First-principles data

r²SCAN predicts that Ti2CuSi2 [C2/m] has a net magnetic moment μ of 0.00 Bohr magnetons per atom.
r²SCAN+U gives NiMnCr2O6 [R3] a percent change in lattice parameter a per 1% change in volume of 0.31 and a percent expansion of the c axis for 1% volume expansion of 0.38.
r²SCAN+rVV10 gives C5H10Br2O2 [P21/c, No. 14] a mh* along b of 4.0 m0, a valence-band hole effective mass at an angle of 2° to a of 9.4 m0 and an effective hole mass along a direction tilted 2° from the normal to the a–b plane of 32 m0.
r²SCAN gives Nb2In5 [P4/mbm, No. 127] (slab: large) a r2SCAN-calculated hydrogen adsorption energy ΔE_H of -0.29 eV, a r2SCAN-calculated nitrogen adsorption energy ΔE_N of -0.52 eV and a difference in adsorption energies (H minus N) at the r²SCAN level of 0.23 eV.
MACE-MPA-0 (machine-learned potential) gives PbO2 [Pnnm, No. 58] an atomic volume of 14.9 Å3/atom. In experiments on PbO2 (P42/mnm), the volume is 13.88 Å³/atom (diffraction).
r²SCAN+U predicts that Sr3Mo2O7 [Immm, No. 71] has a dNN(Mo–O) of 1.95 angstrom and a dNN(Sr–O) of 2.42 angstrom.
HSE gives SrVF5(010) surface [P21/c, No. 14] (terminated by a half layer of F, with F beneath, from the bulk band edges) a surface electron affinity of 3.54 eV.
GGA-PBEsol predicts that Ti2GaC [R3m, No. 160] has a density of states N(E) averaged over approximately EF ± 0.2 eV of 0.323 states/eV per atom and a mean Fermi speed of 4.374 10⁵ m/s.
r²SCAN gives CeCr2B6 [Immm, No. 71] a number of 5d electrons per cerium atom in filled states of 2.2, a centroid of the occupied Ce 5d PDOS (EF = 0) of -3.89 eV, a number of 4f electrons per cerium atom in filled states of 1.1, a centroid of the occupied Ce 4f PDOS (EF = 0) of -0.81 eV, a number of 3d electrons per chromium atom in filled states of 5.1 and a centroid of the occupied Cr 3d PDOS (EF = 0) of -2.78 eV.
r²SCAN gives Y3ScO6 [Ia-3, No. 206] (600 K) a median mean free path of heat carriers of 31 nm, a median group velocity of heat-carrying phonons of 3.5 km/s and a median phonon lifetime (heat-carrying modes) of 8.2 ps.
r²SCAN+rVV10 with HSE06 band edges predicts that InAs (100) deposited on Cu2ZnSiTe4 (001) has a VBO (InAs relative to Cu2ZnSiTe4) of 0.52 eV and a CBO (InAs relative to Cu2ZnSiTe4) of -0.07 eV.
r²SCAN predicts that LiBiHgF6 [P-31c, No. 163] has a distance to the convex hull of 64 meV per atom, an E_coh per atom of 3.41 eV per atom, a mass per unit volume of 6.74 g/cm^3 and a formation energy E_f calculated with spin–orbit coupling (SOC) of -2.267 eV per atom.
PET-OMat-S (machine-learned potential) gives Ti4AlGeN2 [P-6m2, No. 187] (remark: without LO-TO splitting) a highest Γ-point phonon frequency of 585 1/cm.
HSE predicts that CuAl2Cr3S8 [R3m] has a calculated Eg of 2.08 eV.
vdW-DF2 predicts that Sr2ScNbO6 [P4/mbm, No. 127] (remark: doubtful: it includes the strain energy of another functional's geometry) has an energy relative to the I4/m ordering of 53.53 meV per atom.
r²SCAN with HSE06 band edges gives Cl on O's site in triclinic WO3 [P-1] (site 2i at 0.22 0.03 1.01, in the growth that favours it most) (remark: further charges may be stable) a defect formation energy at the valence band maximum (q = +1) of -1.65 eV.
r²SCAN predicts that BeO [F-43m, No. 216] has a calculated Eg of 7.79 eV. In the lab, BeO (P63mc) shows a band gap of 10.5 eV (300 K, average over anisotropy).
r²SCAN gives YRh4ZnAl2 [P4/mmm, No. 123] a Zn quadrupolar coupling constant CQ (absolute value) of 0.807 MHz and a highest ν_NQR(Zn) of 0.242 MHz.
r²SCAN+rVV10 predicts that C3H10N2O5 [Pna21] has an average Bader volume of C of 5.2 Å3, an average Bader volume of H of 2.8 Å3, an average Bader volume of O of 16.2 Å3 and an average Bader volume of N of 15.8 Å3.
RPBE gives EuIG (Eu3Fe5O12) an elastic modulus C33 of 189 GPa, an elastic modulus C44 of 54.5 GPa and an elastic modulus C66 of 54.5 GPa. As measured, Eu3Fe5O12 (Ia-3d) has a C44 of 76.2 GPa (ultrasonic velocities).
HSE predicts that Cs3NaHg2Cl8 [P-3m1, No. 164] has a calculated Eg of 4.18 eV.
r²SCAN+rVV10 predicts that KTlSn2O6 [Fm-3m] has an atomic volume of 13.2 Å3/atom.
GGA-PBEsol predicts that LaScSe2(11-20) surface [R-3m, No. 166] (4.0 Å slab) has an E_vac − EF of 2.81 eV.
HSE gives FeSi-type OsSi [P213] (on the r2SCAN structure) a calculated smallest valence-to-conduction band separation at the same k-point of 1.19 eV. Experiment gives OsSi (P213) a band gap of 0.34 eV (direct).
PBEsol+DMFT predicts that BaPdS2 [Cmcm] has a highest long-lived on-site d-electron moment in the paramagnetic (PM) phase of 0.000 μB and a max. instantaneous d moment of 0.789 μB.
r²SCAN predicts that CsTbP4O12(100) surface [P21, No. 4] (O-terminated, with O and P beneath, from the bulk band edges) (remark: 4f levels left out) has a VBM depth below vacuum of 8.51 eV.
r²SCAN gives AgO [P42/mmc, No. 131] an imaginary part of the interband dielectric function at 3 eV of 10 and an imaginary part of the interband dielectric function at 5 eV of 4.5.
r²SCAN + SOC gives Ta2FeB2 [Immm, No. 71] a μ_orb of Fe (spins ∥ b) of 0.107 μB and an iron orbital moment m_orb for S ∥ a of 0.123 μB.
PET-OMat-S (machine-learned potential) gives MgMnSe2 [P4/nmm, No. 129] (superlattice, 2/2 stacking) (remark: not the ground state) a GH of 36.35 GPa, a polycrystalline Young's modulus (Hill) of 91.68 GPa, a Poisson's ratio (Voigt–Reuss–Hill average) of 0.261, a polycrystalline longitudinal sound velocity of 4.856 km/s, a transverse sound velocity vt of the polycrystalline aggregate of 2.761 km/s and an elastic-constant Debye temperature TD of 333.1 K.
r²SCAN predicts that Ir4PdIn5 [P4/mmm, No. 123] has an imaginary part of the interband dielectric function at 0.5 eV of 33, an imaginary part of the interband dielectric function at 0.75 eV of 28, an imaginary part of the interband dielectric function at 1 eV of 18, an imaginary part of the interband dielectric function at 1.25 eV of 17, an imaginary part of the interband dielectric function at 1.5 eV of 15 and an imaginary part of the interband dielectric function at 2 eV of 12.
r²SCAN gives Chevrel-phase PuMo6Se8 a principal component of the electric field gradient at the molybdenum site of -3.42 ×10²¹ V/m², an EFG asymmetry (Mo) of 0.62, a Mo quadrupolar coupling constant CQ (absolute value) of 1.82 MHz and a highest ν_NQR(Mo) of 0.512 MHz.
an optimally tuned hybrid with spin-orbit coupling gives RbCuZrSe3 [Cmcm] (on the r2SCAN+rVV10 structure) a calculated Eg of 1.24 eV. In the lab, it shows a band gap of 0.95 eV (diffuse reflectance).